Simulation summary

r2SCAN+rVV10 run on trigonal Zn2CaSb2 (P-3m1, #164) finished: frequency-pressure slope of the highest phonon mode = 5.2 cm-1/GPa, Gruneisen parameter of the highest phonon mode = 1.41, lowest mode gamma of vibrations at 50 cm-1 or higher = 1.4, bulk modulus (K) = 52 GPa
r2SCAN+rVV10 run on rhombohedral CdRb4Sb2 (R-3m, #166) finished: antimony 5p occupation number per atom = 4.6, barycentre of the filled part of the Sb 5p band referenced to the valence band edge Ev = -0.67 eV
r2SCAN+rVV10 run on BiSn4Te7 (P-3m1) finished: Fermi-level DOS projected onto Bi 6s orbitals (per eV per Bi atom) = 0.026, Fermi-level DOS projected onto Bi 6p orbitals (per eV per Bi atom) = 0.20, Fermi-level DOS projected onto Sn 5s orbitals (per eV per Sn atom) = 0.22, Fermi-level DOS projected onto Sn 5p orbitals (per eV per Sn atom) = 0.11, Fermi-level DOS projected onto Te 5s orbitals (per eV per Te atom) = 0.012, Fermi-level DOS projected onto Te 5p orbitals (per eV per Te atom) = 0.39
r²SCAN run on monoclinic ordered In0.75Al0.25N (Cm, #8) (remark: without LO-TO splitting) finished: highest Γ-point phonon frequency = 645 cm⁻¹
r²SCAN run on orthorhombic Ga4AuPtSc2 (Amm2, #38) finished: gallium 4s occupation number per atom = 1.1, occupied Ga 4s band center relative to the Fermi level = -7.28 eV, gallium 4p occupation number per atom = 2.4, occupied Ga 4p band center relative to the Fermi level = -3.72 eV
r2SCAN+rVV10 with HSE06 band edges run on PrOBr (P4/nmm), Br vacancy finished: no. of unpaired electrons for defect charge +1 = 0.00, no. of unpaired electrons for defect charge 0 = 1, no. of unpaired electrons for defect charge -1 = 0.00
r²SCAN run on tetragonal InPd2Np2 (P4/mbm, #127) finished: mean atoms-in-molecules (AIM) basin volume for Np = 22.2 Å³, mean atoms-in-molecules (AIM) basin volume for Pd = 22.5 Å³, mean atoms-in-molecules (AIM) basin volume for In = 26.1 Å³
r2SCAN+rVV10 run on orthorhombic CoTeI (Pmmn, #59), +1.6% uniaxial deformation along [100] (remark: without LO-TO splitting) finished: highest Γ-point phonon frequency = 254 cm⁻¹
r²SCAN run on Ta2Ni on AlGaAs2(001) finished: interfacial energy γ = 0.80 J/m²
HSE run on SnSe1−xTex (x = 0.625) (Pnma, #62), random-alloy phase finished: computed fundamental gap including spin–orbit effects = 0.75 eV, computed direct band gap = 1.18 eV
BLYP run on MgZn3O4 (P-4m2) (remark: without LO-TO splitting) finished: highest Γ-point phonon frequency = 568 cm⁻¹
r2SCAN+rVV10 run on triclinic C3H9Cl2N5 (P-1, #2) finished: conduction-band effective mass at 4° from the a axis = 1.2 m0, effective mass of electrons at an angle of 8° to [01−1] = 6.6 m0, effective mass of electrons at an angle of 23° to [011] = 12 m0
r2SCAN+rVV10 run on orthorhombic GaCu3Te4 (Pmn2_1, #31) finished: net spin moment = 0.00 Bohr magnetons per atom
r2SCAN+rVV10 run on PrAgSb2 (P4/nmm), 121Sb Mössbauer spectrum finished: average Mössbauer isomer shift (IS) referenced to InSb = -0.06 mm/s
r²SCAN run on orthorhombic Rh2Mg3Ba (Cmcm, #63) finished: ΔEf = -0.31 eV atom⁻¹
r²SCAN run on orthorhombic Cu2NiY (Cmcm, #63) finished: Vzz at the Cu nucleus = -0.94 ×10²¹ V/m², (Vxx − Vyy)/Vzz at the Cu site = 0.53, magnitude of CQ(Cu) = 5.02 MHz, Cu NQR frequency ν_NQR (highest line) = 2.63 MHz
r²SCAN run on cubic CaBa8B6N12 (Pm-3m, #221) finished: rigidity modulus = 29.3 GPa, Young modulus = 76.9 GPa, ν = 0.31, crystal density = 4.60 g/cm³, bulk modulus −V(∂P/∂V) = 68.7 GPa, universal anisotropic index = 0.14
r2SCAN+rVV10 run on triclinic C22H24N2O6 (P-1, #2) finished: elastic stiffness C44 = 6.4 GPa, elastic stiffness C55 = 5.5 GPa, elastic stiffness C66 = 6.5 GPa, elastic stiffness C14 = -0.4 GPa, elastic stiffness C15 = 0.2 GPa, elastic stiffness C16 = -3.3 GPa
r²SCAN run on tetragonal ScGeSe (P4/nmm, #129) finished: plasma frequency ωp = 5.4 eV, Fermi velocity vF (rms) = 0.83 ×10⁶ m/s, ω_log = 16 meV, coupling-weighted RMS phonon energy = 18 meV, product λ⟨ω²⟩ of electron-phonon coupling strength and mean-square phonon energy = 180 meV², phonon energy at 50% of the integrated e-ph coupling strength λ = 16 meV
r²SCAN run on tetragonal Zn5Cu2Ru (I4/mmm, #139) finished: imaginary part of the interband dielectric function at 3 eV = 16, imaginary part of the interband dielectric function at 5 eV = 10
r2SCAN+rVV10 run on Cu2O(110) covered by Ba2ZrO4(001) finished: shortest nearest-neighbour distance across the interface = 1.78 angstrom
HSE run on GaN, Li incorporated on the Ga sublattice paired with C incorporated on the N sublattice (Li_{Ga}–C_{N}) (remark: C_N–Li_Ga(+5) can rearrange into a lower defect; C_N–Li_Ga(+5) may not be converged; C_N–Li_Ga can rearrange into a lower defect; the host may rearrange around C_N(+3)) finished: E_bind ((C_{N}-Li_{Ga})^••••• formed from C_{N}^••• + Li_{Ga}^• + h⁺, positive if bound) = 5.96 eV
r²SCAN run on Ca2LaRuC4 (C2/m) finished: shortest C–C distance = 1.30 angstrom, nearest-neighbour bond length d(Ru–C) = 2.00 angstrom, nearest-neighbour bond length d(Ca–C) = 2.52 angstrom, nearest-neighbour bond length d(La–C) = 2.85 angstrom
r²SCAN run on La3Pd5Si (Imma) finished: (ρλ)_max (worst transport axis) = 35.2 ×10⁻¹⁶ Ω m²
HSE run on CrB-type VB, -1.6% uniaxial deformation along [010] finished: V/N = 8.7 Å3/atom [measured: unstrained VB (Cmcm): volume 9.16 Å³/atom (295 K, diffraction)]
r²SCAN run on SrMgZn3 (P42/mmc) finished: elastic stiffness C11 = 54.4 GPa, elastic stiffness C12 = 40.4 GPa, elastic stiffness C13 = 42.4 GPa, elastic stiffness C33 = 61.8 GPa, elastic stiffness C44 = 35.2 GPa, elastic stiffness C66 = 27.9 GPa
r²SCAN run on orthorhombic TiZrSi2O8 (Immm, #71) finished: crystal density = 4.612 g/cm³, mean nearest-neighbour (NN) spacing = 1.835 angstrom, lattice parameter a = 5.755 angstrom, b-axis length = 6.274 angstrom, c-axis lattice parameter = 6.447 angstrom, mean distance d_avg of the 6 nearest atoms from the Si site = 1.823 angstrom
r2SCAN+rVV10 run on monoclinic SnHfK2Te4 (P2/m, #10) finished: V/N = 33.7 Å3/atom
r²SCAN run on cubic FeNi3Se4 (P-43m, #215) finished: mean atoms-in-molecules (AIM) basin volume for Ni = 13.3 Å³, mean atoms-in-molecules (AIM) basin volume for Fe = 11.0 Å³, mean atoms-in-molecules (AIM) basin volume for Se = 26.1 Å³
r2SCAN+rVV10 run on monoclinic Fr6IBr5 (C2/m, #12) finished: iodine 5p occupation number per atom = 5.7, barycentre of the filled part of the I 5p band referenced to the valence band edge Ev = -0.13 eV, bromine 4p occupation number per atom = 5.8, barycentre of the filled part of the Br 4p band referenced to the valence band edge Ev = -0.56 eV
PET-MAD-S 1.6 (machine-learned potential) run on famatinite Cu3SbS4 (I-42m), -1.6% uniaxial strain along [110] finished: V/N = 19.2 Å3/atom [measured: unstrained Cu3SbS4 (I-42m): volume 19.55 Å³/atom (diffraction)]
r²SCAN run on tetragonal NbCaGe (P4/nmm, #129) finished: reflectance (λ = 450 nm) = 54 %, reflectance (λ = 550 nm) = 46 %, reflectance (λ = 633 nm) = 46 %, reflectance (λ = 650 nm) = 46 %